Sn₃InO (Pm-3m), biaxial ε∥ = +2%, (001) plane
functional: SevenNet-l3i5 (machine-learned potential)
average volume per atom: 23.6 Å³/atom

LaY₂NO₂ (P-3m1)
functional: r2SCAN
polarization-averaged intraband plasma energy: 3.306 eV
intraband plasma frequency ωp (E ∥ ab): 3.542 eV
ħω_p,c: 2.773 eV
orientation-averaged ρλ product: 29.66 10⁻¹⁶ Ω m²
in-plane ρλ product: 25.90 10⁻¹⁶ Ω m²
ρ0 × λ (∥ c): 41.83 10⁻¹⁶ Ω m²

Al₂SbAs (P-4m2)
functional: r2SCAN+rVV10 and r2SCAN
frequency of the strongest IR mode: 335 1/cm
integrated IR intensity (strongest peak): 758 km/mol
sum of IR intensities: 1170 km/mol
frequency of the highest polar LO mode: 365 1/cm

CuFe₂(P₂O₇)₂ (P2₁/c)
functional: r2SCAN+U and HSE06
frequency of the highest polar LO mode: 1309 1/cm

Ba₈PtSi₂O₁₄ (C2/m)
functional: r2SCAN
minimum silicon–oxygen bond distance d_min: 1.63 Å
minimum platinum–oxygen bond distance d_min: 2.05 Å
minimum barium–oxygen bond distance d_min: 2.57 Å

SbTe₂ (P-3m1)
functional: r2SCAN+D4
formation energy per atom: -0.04 eV/atom

Mo₂CuIn₈ (P4/mmm), spin-orbit: if heavy
functional: isotropic Eliashberg theory in r2SCAN
superconducting transition temperature from isotropic Eliashberg theory: 0.0 K

Ca₄Bi₂O (P2₁/m)
functional: r2SCAN+rVV10
Vzz(O): -0.81 ×10²¹ V/m²
EFG asymmetry parameter η at the O site: 0.44
magnitude of CQ(O): 0.504 MHz
highest O NQR frequency: 0.146 MHz

Ca3Ni2V3O12 (I-42d)
functional: r2SCAN+U
Vzz(Ni): 2.56 ×10²¹ V/m²
EFG asymmetry parameter η at the Ni site: 0.25
magnitude of CQ(Ni): 10.0 MHz
highest Ni NQR frequency: 5.06 MHz

Ni2Ag3 (R-3m)
functional: MACE-MPA-0 (machine-learned potential)
bulk modulus K: 110 GPa

Na₆PdP₂ (R-3m)
functional: r2SCAN+SOC
r2SCAN-calculated gap including spin-orbit effects: 0.49 eV

CaAu₆Zn₃ (P1)
functional: r2SCAN
imaginary part of the interband dielectric function at 0.5 eV: 188
imaginary part of the interband dielectric function at 0.75 eV: 82
imaginary part of the interband dielectric function at 1 eV: 46
imaginary part of the interband dielectric function at 1.25 eV: 27
imaginary part of the interband dielectric function at 1.5 eV: 18
imaginary part of the interband dielectric function at 2 eV: 9.5

InGaO3 (R-3), interstitial O
functional: r2SCAN with HSE06 band edges
(0/2-) thermodynamic transition level above the valence band edge: 3.21 eV
(0/2-) thermodynamic transition level below the conduction band edge: 0.21 eV

CaAu₄Ga₄ (P4₂/nmc)
functional: r2SCAN
unscreened free-electron (Drude) plasma energy: 5.03 eV
minimum principal-axis bare plasma energy ħω_p,min: 3.93 eV
lowest plasmon frequency: 11.73 eV
negative of the ratio of the real to the imaginary part of the permittivity at 633 nm: 0.65
solar-weighted absorptance of an optically thick sample: 28 %
visible light transmittance of a 10 nm film: 21 %

Y3Ni4In7 (C2/m)
functional: r2SCAN
real part of the dielectric function at 633 nm: -7.3
imaginary part of the dielectric function at 633 nm: 15

NiAsO4 (I41md), at 600 K
functional: r2SCAN+U
median group velocity of heat-carrying phonons along the direction of lowest thermal conductivity: 2.9 km/s
median lifetime of heat-carrying phonons along the direction of lowest thermal conductivity: 2.4 ps

KAl₇Si₂F₃₀ (R-3)
functional: r2SCAN
shear modulus: 42 GPa
Young's modulus: 91 GPa

amorphous TiO2, Fe on Ti's site
functional: HSE06
remark: this method failed its lab check; a learned potential made the glass; the carrier often lies away from the defect
standard deviation over sites of the -2/-3 transition level above the valence band edge: 0.15 eV

selenium disulfide (SeS₂) (C2)
functional: r2SCAN+SOC
900 K conductivity-to-relaxation-time ratio (undoped): 0.00038 ×10¹⁸ per Ω m s

CuAu-type InCuS₂
functional: optB88-vdW
bulk modulus K: 65 GPa
experiment: InCuS2 (I-42d): bulk modulus = 75 GPa

AgCuZn₂Au₂Si₂Te₈ (P-4), temperature: 600, bands: hse06, carriers: holes, doping: 19
functional: AMSET without the carriers' screening of phonons (r2SCAN's bands fitted to HSE06's, with spin-orbit coupling)
μh (AMSET, 600 K): 64 cm²/Vs
hole mobility μh at 600 K along the second-highest-mobility axis (AMSET): 61 cm²/Vs
relative contribution of polar optical phonons to hole scattering in the pure crystal at 600 K: 95 %
hole POP scattering rate at 600 K (undoped crystal): 56.0 per ps
hole mobility at p = 10¹⁹ cm⁻³ and 600 K (AMSET): 51 cm²/Vs
AMSET-predicted p-type electrical conductivity at a carrier density of 10¹⁹ cm⁻³ and T = 600 K: 81 S/cm

BaLaPt₂As₂ (P-3m1)
functional: r2SCAN
occupation n_5p per Ba atom: 6.0
EF-referenced center of mass of the occupied Ba 5p partial DOS: -13.37 eV
occupation n_5d per La atom: 1.9
EF-referenced center of mass of the occupied La 5d partial DOS: -2.90 eV
occupation n_4f per La atom: 0.2
EF-referenced center of mass of the occupied La 4f partial DOS: -1.83 eV

NbCrAlC (P63mc)
functional: r2SCAN
occupation n_4d per Nb atom: 4.1
EF-referenced center of mass of the occupied Nb 4d partial DOS: -3.00 eV
occupation n_3d per Cr atom: 5.0
EF-referenced center of mass of the occupied Cr 3d partial DOS: -2.48 eV
occupation n_3p per Al atom: 2.2
EF-referenced center of mass of the occupied Al 3p partial DOS: -3.12 eV

Bi₃InMo₂O₁₂ (C2/c)
functional: r2SCAN
mean Bi on-site force constant: 184 N/m
mean In on-site force constant: 234 N/m
mean Mo on-site force constant: 890 N/m
mean O on-site force constant: 208 N/m

Ba₂YSb₂ (Ibam)
functional: HSE06
maximum absolute site-projected moment within Y spheres: 0.31 Bohr magnetons

TaNbWSi6 (Fmm2)
functional: PBEsol
remark: without LO-TO splitting
highest Γ-point phonon frequency: 385 1/cm

MgHf₃N (Pm-3m)
functional: LDA
average volume per atom: 16.8 Å³/atom

K₂AuO₂ (I4/mmm)
functional: r2SCAN
average volume per atom: 20.8 Å³/atom

Sb₂₄S₇₆ glass
functional: r2SCAN+rVV10
remark: a learned potential made the glass
cv (harmonic, 500 K): 0.448 J/g·K
cv (harmonic, 600 K): 0.453 J/g·K

Ti₂AlSi₃ (Amm2), (113) facet, slab: large
functional: RPBE
H adsorption energy (RPBE): -0.26 eV

sodium yttrium oxide (NaYO₂) (P6₃/mmc), +2% [11-20] uniaxial strain, lateral dimensions fixed
functional: PET-OMat-S (machine-learned potential)
E_strained − E_unstrained: 3.566 meV per atom
uniaxial stress σ (positive in tension): 3.904 GPa

ZnMnTiS4 (Imma)
functional: r2SCAN
occupation n_3p per S atom: 4.9
EF-referenced center of mass of the occupied S 3p partial DOS: -3.59 eV